B2 TaRu [#221] / DFT-r2SCAN / mean atomic volume: 15.8 Å^3/atom; vs measured: volume = 16.19 Å³/atom (diffraction)
ordered Mg$_{0.5}$Cd$_{0.5}$S [#156] / PET-MAD-S 1.6+D3(BJ) (machine-learned potential) / mean atomic volume: 23.6 Å^3/atom
CoNiSn2 [P4/mmm] / PET-OMat-S (machine-learned potential) / mean atomic volume: 16.0 Å^3/atom
B2 PdCu [Pm-3m] / DFT-PBE / mean atomic volume: 13.7 Å^3/atom; vs measured: volume = 13.34 Å³/atom (diffraction)
intermetallic CaTi$_5$Pd$_2$ [#123] / DFT-r2SCAN / mean atomic volume: 18.1 Å^3/atom
In$_3$P$_2$SCl [#31] / r²SCAN+rVV10 / mean atomic volume: 26.8 Å^3/atom
ordered LaAs$_{0.75}$P$_{0.25}$ [#221] / DFT (LDA) / mean atomic volume: 27.5 Å^3/atom
antifluorite Na$_2$Se / DFT-PBEsol / mean atomic volume: 25.9 Å^3/atom; vs measured: volume = 26.31 Å³/atom (diffraction)
intermetallic SrCaMn$_2$Bi$_4$ [#99] / DFT-PBE (remark: not the ground state) / mean atomic volume: 28.9 Å^3/atom
cubic KBH$_4$ [#216] / DFT-r2SCAN / mean atomic volume: 12.1 Å^3/atom; vs measured: KBH4 (P42/nmc): volume = 12.01 Å³/atom (diffraction)
Ac$_4$BiSb$_3$O$_4$ [#25] / r²SCAN+rVV10 / mean atomic volume: 26.3 Å^3/atom
Ag$_3$SbS$_4$ [#161] / DFT-r2SCAN / mean atomic volume: 23.3 Å^3/atom